Simulation summary

YPd4Sn12 (Im-3) by DFT-r2SCAN -> formation enthalpy -0.28 eV per atom
PtMgLa (Pnma) by DFT-r2SCAN -> imaginary part of the dielectric constant due to interband transitions at 0.5 eV 75, imaginary part of the dielectric constant due to interband transitions at 0.75 eV 49, imaginary part of the dielectric constant due to interband transitions at 1 eV 47, imaginary part of the dielectric constant due to interband transitions at 1.25 eV 30, imaginary part of the dielectric constant due to interband transitions at 1.5 eV 18, imaginary part of the dielectric constant due to interband transitions at 2 eV 15
ThLi₂S₃ (C2/m) by DFT-r2SCAN -> distance to the convex hull 38 meV atom⁻¹, crystal binding energy relative to isolated atoms 4.87 eV per atom, crystallographic density Dx 4.43 g/cm³, formation enthalpy with spin-orbit coupling -1.875 eV per atom
CsLiZnTe2 (I-4m2) by DFT-r2SCAN -> lowest Γ-point phonon frequency excluding acoustic modes (imaginary reported as negative) 52.77 cm^-1, κl,avg (300 K) 1.498 W/(m K), 300 K lattice thermal conductivity (LTC) transverse to the c axis 1.816 W/(m K), c-axis phonon thermal conductivity κph at T = 300 K 0.861 W/(m K), average κL at 300 K (isotopically pure) 1.530 W/(m K)
Rb2(OH)Br (P21/m), O vacancy by r2SCAN+rVV10 with HSE06 band edges (remark: further charges may be stable) -> (0/+2) defect level above the top of the valence band 1.57 eV, (0/+2) defect level below the bottom of the conduction band 3.48 eV
MnRuCoAl (F-43m) by DFT-HSE06 (remark: doubtful; without LO-TO splitting) -> top zone-centre optical mode 287 cm^-1
La3Co4Al2 (C2/m) by DFT-r2SCAN -> average QTAIM charge of La 1.20 e, average QTAIM charge of Co -1.25 e, average QTAIM charge of Al 0.70 e
ScNi4Zn (F-43m), -0.75% biaxial strain in the (001) plane by DFT-HSE06 -> calculated band gap 0.00 eV
NiSi2 (Fm-3m) by DFT (LDA) -> mean density of states in a window of roughly ±0.2 eV centred on EF 0.294 states/eV per atom, average vF 6.675 10⁵ m/s, free-carrier plasma energy averaged over all directions 5.642 eV, ρ × λ (directional average) 12.52 10⁻¹⁶ Ω m²; vs measured: plasma energy = 4.6 eV
Ga₄InCuSe₈ (P4̄2m) by DFT-HSE06 -> calculated band gap 1.40 eV
Ru3Se8 (R-3) by DFT-HSE06 -> calculated band gap 0.00 eV
TiYP (Pnma) by DFT-r2SCAN -> ρλ figure of merit along the worst transport axis 273 ×10⁻¹⁶ Ω m²
ScKO₂(101̄4) (R3̄m) by r2SCAN+rVV10 -> valence band maximum below the vacuum level 4.20 eV
CoMg₄O₅ (P1̄) by r2SCAN+U -> distance to the convex hull 2 meV atom⁻¹, crystallographic density Dx 4.18 g/cm³
Li3Ag2AuAt6 (P31m) by DFT-HSE06 -> average volume per atom 37.5 A^3/atom
CuGaCl4 (P-42c) by DFT-r2SCAN -> max. EO coefficient rij 3.43 pm/V, maximum n³r 19.7 pm/V, largest n³r divided by the dielectric constant along the field 4.33 pm/V